NdS (Fm-3m): calculated and measured properties

Thermal expansion at 300 K. Calculations give 10.8 10⁻⁶/K with PBEsol and 10.2 10⁻⁶/K with PBEsol, quasi-harmonic to first order. Measurements give 15.4 10⁻⁶/K (cubic), 14.4 10⁻⁶/K, 14.3 10⁻⁶/K (X-ray) and 15.35 10⁻⁶/K (300 to 1350 K, dilatometry).

Heat capacity at 300 K. Calculations give 47.8 J/(K mol NdS) with PBEsol, quasi-harmonic to first order, at constant pressure, with the electrons' part, if any. Measurements give 11.454 cal/(mol K) (heat capacity, 293 K) and 11.636 cal/(mol K) (heat capacity, 298 K).

Density. Calculations give 6.15 g/cm³ with r2SCAN and 6.055 g/cm³ with PBE. Measurements give 6.23 g/cm³ (x-ray) and 6.36 g/cm³ (cubic, theoretical density).

Formation energy. Calculations give -2.316 eV/atom with r2SCAN and -2.028 eV/atom with PBE. Measurements give -451.87 kJ/mol, or -2.3417 eV/atom (formation enthalpy, 298 K), -464.84 kJ/mol, or -2.4089 eV/atom (formation enthalpy, 298 K) and -464 kJ/mol, or -2.4 eV/atom (formation enthalpy, 298 K, solution calorimetry).

Band gap. Calculations give 0.00 eV with PBE, 0.00 eV with HSE06, 0.00 eV with r2SCAN, 0.00 eV with SCAN, 0.00 eV with PBEsol, 0.00 eV with PBEsol+U, 0.00 eV with LDA (VWN), 0.00 eV with PBE+U, 0.00 eV with LDA and 0.00 eV with AM05+SOC. Experiment gives 0 eV (NaCl type, a metal, no gap).

Lattice constant a. Calculations give 5.783 Å with PBE and 5.674 Å with PBEsol. Measurements give 5.694 Å (rocksalt, powder XRD), 5.681 Å (NaCl type), 5.69 Å and 5.689 Å (NaCl type, 298 K).